Simulation summary

Crystal, Symmetry, Case, Functional, Remark, Result, expt.
"Fm-3m CaO(100) on Fm-3m SrSe(100), fit 2", -, -, r²SCAN+rVV10, -, ideal work of separation 0.432 J/m^2; d_min (film–substrate) 2.60 angstrom; interface dipole Δ -0.861 eV, -
Cs2UF6, P-3m1, -, r²SCAN+U shifted to the HSE06 gap, -, refractive index extrapolated to infinite wavelength 1.53; electronic part of the relative permittivity (ε_el) 2.34; refractive index at 589 nm 1.54; birefringence in the long-wavelength limit 0.022; 589 nm birefringence 0.023; Abbe number (ν_d) 72, -
ordered Sn0.125Si0.875, Cm, under biaxial strain of +0.8% in the (001) plane, evGW0@r²SCAN, -, computed minimum direct energy gap 1.139 eV, -
LaPd7As2, I4/mmm, -, DFT-r2SCAN, -, "absorption cross section per particle volume (C_abs/V) for a small sphere immersed in water, 400 to 700 nm 14 μm²/μm³; absorption cross section per particle volume (C_abs/V) for a small sphere immersed in water, 700 to 1350 nm 7.3 μm²/μm³", -
huntite (CaMg3(CO3)4), -, Al_Mg defect, r²SCAN with HSE06 band edges, -, transition level ε(2-/3-) measured from the VBM 6.28 eV; transition level ε(2-/3-) measured down from the CBM 0.76 eV, -
CaMgNi4, F-43m, -, DFT-r2SCAN, -, average spin moment per Ni atom including induced moments 0.34 μ_B, -
Ca4Pd3, C2/c, -, DFT-r2SCAN, -, formation energy per atom -0.63 eV per atom, -
SnBi2Sb2, P-3m1, -, DFT-r2SCAN, -, calculated density 8.00 g/cm³; energy above the convex hull of competing phases 36 meV/atom; energy of cohesion 2.56 eV per atom; N(E_F) 0.20 per eV per atom, -
kesterite Cu2ZnGeS4, I-4, -, DFT-r2SCAN, -, ω_max 389 1/cm; frequency of the uppermost LO branch as q → 0 387 1/cm; ⟨ω_ph⟩ 213 1/cm; Debye characteristic temperature from the first moment of the phonon spectrum 408 K; maximum phonon gap width Δω_max 58 1/cm; ZPE 39.5 meV/atom, "Cu2ZnGeS4 (I-42m): Debye temperature 340 K (polycrystal, from elastic constants, from ultrasonic pulse-echo speeds of sound)"
Zr3Bi2As, Cmcm, -, DFT-PBEsol, without LO-TO splitting, top zone-centre optical mode 222 1/cm, -
Co7Ge, Pmm2, (100) surface, DFT-r2SCAN, -, surface energy γ 1.90 J/m^2, -
ZrTaAlC, P-6m2, -, DFT-r2SCAN, -, N(E_F) 0.40 per eV per atom, -
BaAsS2, P21/c, -, r²SCAN + SOC, -, 900 K conductivity-to-relaxation-time ratio (undoped) 0.00099 ×10¹⁸ per Ω m s, -
KGdTe4, P4/nbm, at a temperature of 600 K, r²SCAN+rVV10, -, "median v_g (heat carriers, highest-κ direction) 1.5 km/s; median relaxation time of heat-carrying phonons along the highest-κ direction 4.5 ps", -
Nb2AlSb3, P-4m2, -, DFT-r2SCAN, -, formation energy per atom -0.34 eV per atom, -
Na6Ge2Se7, C2/c, -, r²SCAN+rVV10, -, minimum Ge–Se interatomic distance 2.33 angstrom; minimum Na–Se interatomic distance 2.82 angstrom, -
Ti2RhSi2, P4/mbm, -, DFT-r2SCAN, -, interband imaginary permittivity ε″ at 0.5 eV 17; interband imaginary permittivity ε″ at 0.75 eV 32; interband imaginary permittivity ε″ at 1 eV 28; interband imaginary permittivity ε″ at 1.25 eV 28; interband imaginary permittivity ε″ at 1.5 eV 24; interband imaginary permittivity ε″ at 2 eV 23, -
TlPu2S6, Immm, -, DFT-r2SCAN, -, cell volume per atom 24.9 Å3/atom, -
MoCo2Al, Fm-3m, -, DFT-r2SCAN, -, computed E_gap 0.00 eV, -
Hf4C2BiP, P-6m2, -, DFT-r2SCAN, -, electric field gradient (EFG) V_zz at carbon nuclei 0.21 ×10²¹ V/m²; C quadrupolar asymmetry parameter η_Q 0.00; electric field gradient (EFG) V_zz at bismuth nuclei -50.4 ×10²¹ V/m²; Bi quadrupolar asymmetry parameter η_Q 0.00; absolute value of eQV_zz/h at the bismuth nucleus 514 MHz; highest ν_NQR(Bi) 85.7 MHz, -
BaSrPtGa, R3m, -, r²SCAN+rVV10, -, absolute value of eQV_zz/h at the strontium nucleus 3.13 MHz; highest ν_NQR(Sr) 0.522 MHz; electric field gradient (EFG) V_zz at gallium nuclei 10.8 ×10²¹ V/m²; Ga quadrupolar asymmetry parameter η_Q 0.00; absolute value of eQV_zz/h at the gallium nucleus 44.6 MHz; highest ν_NQR(Ga) 22.3 MHz, -
PdRh2Ga3, P4/mmm, -, DFT-HSE06, -, cell volume per atom 13.9 Å3/atom, -
SrAu3Sn2, C2/m, -, DFT-r2SCAN, -, 44 component of the elastic stiffness tensor in Voigt notation 15.4 GPa; 15 component of the elastic stiffness tensor in Voigt notation -9.2 GPa; 35 component of the elastic stiffness tensor in Voigt notation 7.7 GPa, -
Fe6AlGe2, P-62m, -, DFT-HSE06, doubtful: it relaxed to a cell whose proportions differ from the given one's by over 8%, formation energy per atom -0.02 eV per atom, -
SrNb4O11, P6322, -, DFT-r2SCAN, -, centre of the most intense infrared absorption band 64 1/cm; integrated molar absorption coefficient of the strongest IR band 5265 km/mol; sum of infrared (IR) band intensities 36133 km/mol; maximum polar-mode LO frequency ω_LO 869 1/cm, -
"melt-quenched amorphous LaHfAlOxNy (La:Hf:Al = 54:24:22, O:N = 52:48)", -, -, r²SCAN+rVV10, a learned potential made the glass, Cahill-Watson-Pohl minimum thermal conductivity at room temperature 0.75 W/m·K; Cahill-Pohl minimum thermal conductivity at high temperature 0.82 W/m·K; speed of sound (longitudinal) 4.52 km/s; transverse elastic wave velocity 2.32 km/s, -
RhTi4Al5, P4/mmm, -, DFT-HSE06, -, cell volume per atom 15.5 Å3/atom, -
Ba3Pt2In3, Cmcm, -, DFT-r2SCAN, -, ε′(633 nm) -3.8; ε_2 at 633 nm 11, -
TiAl, C2/m, -, DFT-r2SCAN, -, formation energy per atom -0.41 eV per atom, TiAl (P4/mmm): formation enthalpy -0.377 eV/atom (298 K)
FeGe(BO3)2, P-1, at 300 K, r²SCAN+U, -, phononic part of the thermal conductivity 16 W/m·K; lattice thermal conductivity κ_l in the absence of isotopic disorder 16 W/m·K; phonon thermal conductivity for a grain size of 100 nm 10 W/m·K; thermal diffusivity of the lattice 5.6 mm²/s; volumetric heat capacity at constant volume 2.81 MJ/(m³ K); heat-capacity-weighted phonon–phonon linewidth in per cent of frequency 0.93, -
CaMgPH, R-3m, -, MACE-MPA-0+D3(BJ) (machine-learned potential), -, cell volume per atom 17.7 Å3/atom, -
Ta3C2, Fddd, -, DFT-r2SCAN, -, calculated density 14.67 g/cm³; energy above the convex hull of competing phases 53 meV/atom; energy of cohesion 8.43 eV per atom; N(E_F) 0.45 per eV per atom, -